Simulation summary

r2SCAN meta-GGA run on Li2PuMo2O10 (P-1, triclinic) finished: magnetisation = 0.10 T
r²SCAN+rVV10 run on RuGa2(111) with a Pt2Si(100) overlayer finished: shortest distance across = 2.46 Å, interface dipole = 0.69 eV
r2SCAN meta-GGA run on BaCuGaF6 (C2, monoclinic) finished: energy of formation = -2.92 eV per atom
r2SCAN meta-GGA run on Rh2CuB (Cmcm, orthorhombic) finished: plasma energy = 4.6 eV, root mean square Fermi speed = 0.38 ×10⁶ m/s, states of both spins at Fermi level = 0.67 per eV per atom, electron phonon coupling lambda = 0.25, transport electron phonon coupling = 0.27, phonon energy below which half of the transport coupling lies = 19 meV
r2SCAN meta-GGA run on Ba2Fe2O5 (Ama2) finished: largest atomic moment = 3.54 μB, magnetisation = 0.00 T, lead of parallel spins over the best other order = -297.2 meV per magnetic atom [observed: BaFeO2.5 (monoclinic vacancy-ordered perovskite, P21/c): ordered moment 4.2 μB (for Fe, 300 K, neutron powder diffraction)]
r²SCAN+rVV10 shifted to the HSE06 gap run on RbLiBeBr4 (P2_1/m, monoclinic) finished: onset of direct absorption at 1 per μm = 6.13 eV, calculated onset above band gap = 0.78 eV, onset of direct absorption at 10 per μm = 6.84 eV, direct absorption at 589 nm = 0.00 per μm, efficiency of an ideal solar cell 0.5 μm thick by direct absorption = 0.0 %
mTASK run on ordered Ga0.2Al0.8N (I4/m, tetragonal), -4.5% uniaxial deformation along [100], cell otherwise fixed (remark: doubtful) finished: mean electron mass = 0.55 electron masses
r2SCAN meta-GGA run on YPtCu (Cmcm) finished: plasma frequency = 3.89 eV, rms Fermi velocity = 4.84 ×10⁵ m/s, resistivity times mean free path = 17.4 ×10⁻¹⁶ Ω m², lowest plasma frequency = 3.09 eV, highest plasma frequency = 4.39 eV, resistivity times mean free path along best axis = 14.8 ×10⁻¹⁶ Ω m²
r²SCAN+rVV10 run on C14H10ClN3Pd (C2/c, monoclinic) finished: energy above hull = 236 meV/atom, cohesive energy = 5.23 eV/atom, density = 2.00 g/cm³
r2SCAN meta-GGA run on Mn2CoNi2PtAl2 (P-4m2, tetragonal) finished: states at the Fermi level per eV per atom of its element (Mn 3d) = 0.18, states at the Fermi level per eV per atom of its element (Co 3d) = 0.13, states at the Fermi level per eV per atom of its element (Ni 3d) = 0.27, states at the Fermi level per eV per atom of its element (Pt 5d) = 0.21, states at the Fermi level per eV per atom of its element (Al 3p) = 0.23
r²SCAN+rVV10 run on K3Au3Cl8 (C2/c) finished: calculated least direct gap = 0.42 eV, calculated band gap with spin-orbit coupling = 0.37 eV
r2SCAN meta-GGA run on Y3Ni7B2 (P6_3/mmc, hexagonal), neutral Y monovacancy, Wyckoff position 4f (1/3, 2/3, 0.03), Y-rich conditions finished: unrelaxed formation energy = 2.22 eV, change of net moment = 0.0 μB
r2SCAN meta-GGA run on ordered Mg0.5Zn0.5Ag (Fm-3m, cubic) finished: energy of formation = -0.13 eV per atom
HSE06 hybrid DFT run on Ba3OTe2 (P-3m1) finished: calculated band gap = 2.02 eV
HSE06 hybrid DFT run on SnTeS4 (C2/m, monoclinic) finished: calculated least direct gap = 1.65 eV, calculated band gap with spin-orbit coupling = 1.15 eV, calculated least direct gap with spin-orbit coupling = 1.61 eV
r2SCAN meta-GGA run on SrIr (Cmcm, orthorhombic), (110)-oriented surface, Sr termination above Ir finished: outer atoms move out from slab middle (Sr) = -0.11 Å
HSEsol run on Mg2Ti2Ir2InAl (P-4m2), +1% biaxial strain in the (001) plane finished: onset of strong absorption (10 per μm) = 1.878 eV, reflectance at 589 nm = 53.91 %, refractive index at 589 nm = 6.179, extinction coefficient at 589 nm = 1.446, refractive index at 193 nm = 1.561, extinction coefficient at 193 nm = 2.626
r2SCAN meta-GGA run on Mg3Zr2Pt2 (R-3m, rhombohedral) finished: states at Fermi level with spin-orbit coupling = 0.43 per eV per atom, cohesive energy with spin-orbit coupling = 4.54 eV/atom
HSE06 hybrid DFT run on C6H2Cl3OTl (C2/c, monoclinic), (20-1)-oriented surface, HCl (out of TlHOCl) termination above C, C, Cl (out of HCl), C, C, H (out of HCl), C, C, TlO (out of TlHOCl) and Cl, from the bulk band edges finished: surface electron affinity = 2.52 eV
r²SCAN with HSE06 band edges run on Bi3SbO7 (P-1, triclinic), Cr substituting for Sb, 1a site, fractional coordinates 0, 0, 0, growth limit where the defect forms most readily finished: formation energy with Fermi level in mid gap = 0.80 eV
DFT (PBEsol) run on MnFe3PtNi (Pmm2, orthorhombic) (remark: doubtful) finished: lattice constant a = 2.559 Å, lattice constant b = 3.589 Å, lattice constant c = 7.618 Å, density = 11.30 g/cm³, mean distance to the nearest neighbour = 2.449 Å, shortest distance from Pt to its first shell of neighbours = 2.559 Å
r2SCAN meta-GGA run on La3CuZn (Cmcm, orthorhombic) finished: density = 6.49 g/cm³
r2SCAN meta-GGA run on glassy Ta0.63Ti0.37O2.315 (remark: a learned potential made the glass) finished: static dielectric constant = 21.751
r2SCAN meta-GGA run on CaMgRh4 (F-43m) finished: plasma frequency = 4.93 eV, rms Fermi velocity = 3.82 ×10⁵ m/s, resistivity times mean free path = 8.91 ×10⁻¹⁶ Ω m²
r2SCAN meta-GGA run on Na2PaTaN4 (P2/m) finished: mean Bader charge (Na) = 0.85 e, mean Bader charge (Pa) = 2.50 e, mean Bader charge (Ta) = 2.57 e, mean Bader charge (N) = -1.69 e
r²SCAN+SOC run on WRhPt (Imm2, orthorhombic) finished: density of states within about 0.2 eV of the Fermi level = 0.578 states/eV per atom, mean Fermi velocity = 5.702 10⁵ m/s
r2SCAN meta-GGA run on ZrBeB (P-6m2, hexagonal) finished: net moment = 0.00 μB per atom
r2SCAN meta-GGA run on Zr2IrSn (Amm2, orthorhombic) finished: volume = 20.9 Å³ per atom
r2SCAN meta-GGA run on Zr13Bi3 (Amm2, orthorhombic) finished: states at the Fermi level per eV per atom of its element (Zr 4d) = 1.03, states at the Fermi level per eV per atom of its element (Bi 6s) = 0.025, states at the Fermi level per eV per atom of its element (Bi 6p) = 0.18
revTPSS run on PbCl2-type BaBr2 finished: volume = 34.2 Å³ per atom [observed: volume 33.90 Å³/atom (diffraction)]
r²SCAN+rVV10 run on Pm-3m HfRu(100) on Pbcn FeAl3Si2(001) finished: work of separation = 4.78 J/m², shortest distance across = 2.38 Å, contact potential = -0.633 eV
r²SCAN+rVV10 run on CuInTe2 (Pmn21) finished: absorption of a small sphere in water (400 to 700 nm) = 10 μm²/μm³, absorption of a small sphere in water (700 to 1350 nm) = 3.9 μm²/μm³